compound  symmetry  system  experiment  functional  calculated E_gap [eV]
CrAu4  I4/m, #87  (110) surface plane, 13.8 Å film  -  PW91  0.00
In3PSb2  Imm2, #44  (010) surface plane, 13.4 Å film  -  DFT (PBE)  0.39
ZnSnO3  R32  -  ZnSnO3 (phase not stated): band gap = 3.5 eV (1e+20 carriers per cm³)  B3LYP  3.24
rock-salt barium sulfide  -  at 6 GPa  BaS (Fm-3m) at ambient pressure: band gap = 3.88 eV  DFT (PBE)  2.04
Cd2Zn2S3Se  P3m1, #156  -  -  HSE06@PBE  2.19
Ba2OI2  Ibam, #72  -  -  hybrid DFT (HSE06)  4.02
Cs2TlCl3  P-3m1, #164  -  -  DD-RSH-CAM with spin-orbit coupling  5.88
Ca3PN  Pm-3m, #221  -  -  r²SCAN+rVV10  1.10
CaMg2As2  P-3m1, #164  -  -  r²SCAN+rVV10  1.63
K2AgAs3Se6  P21/c  -  -  hybrid DFT (HSE06)  2.12
CsTlF2  R-3m, #166  -  -  hybrid DFT (HSE06)  4.62
bastnäsite-type yttrium fluorocarbonate  -  -  -  PBE0  7.47
rubidium oxalate  Cmmm, #65  start: r²SCAN  -  GW (G0W0@r²SCAN)  6.76
RbO3Cl  R3m  -  -  GW (G0W0@PBE)  8.61
shandite-type Ni3Sn2S2  R-3m  +1.5% biaxial strain in the (0001) plane, other dimensions held  unstrained Ni3Sn2S2 (R-3m): band gap = 0 eV (metallic, no gap)  DFT (PBEsol)  0.00
SnSi3  P-4m2, #115  -  -  hybrid DFT (HSE06)  0.78
LiBeP  P63mc, #186  -  -  hybrid DFT (HSE06)  2.18
NaScRhAs  F-43m, #216  -  -  hybrid DFT (HSE06)  0.10
hexagonal La2O2S  P-3m1  +1.5% biaxial strain in the (0001) plane  -  HSE06@PBE  4.46
CsBiS2  R-3m, #166  -  CsBiS2 (β, CsSbS2 type, P21/c): band gap = 1.43 eV  DD-RSH-CAM with spin-orbit coupling  1.69
BeHgS2  P-4m2, #115  -  -  hybrid DFT (HSE06)  2.10
AgTiAl2  P-6m2, #187  on the lattice of AgCuAl2  -  DFT (PBEsol)  0.00
CsGaBr3  R-3m, #166  -  -  rev-vdW-DF2  2.37
SrAl2As2  P63/mmc  -  -  hybrid DFT (HSE06)  0.66
AgGaSn  R3m, #160  -  -  r²SCAN+SOC  0.00
InAlTeO6  P312, #149  -  -  hybrid DFT (HSE06)  3.98
BaCrS2  P4/nmm  -  -  r²SCAN+rVV10  0.00
alpha-thallium  -  no spin  Tl (P63/mmc): band gap = 0 eV (a metal, no gap)  DFT (r2SCAN)  0.00
CaPdAlSi  Cmcm  -  -  DFT (PBEsol)  0.00
LiBaBi  Pnma, #62  -  -  hybrid DFT (HSE06)  0.94
strontium tellurite  P1, #1  -  -  an optimally tuned hybrid with spin-orbit coupling  5.91
RbRuAs  P4/nmm, #129  -  -  r²SCAN+rVV10  0.00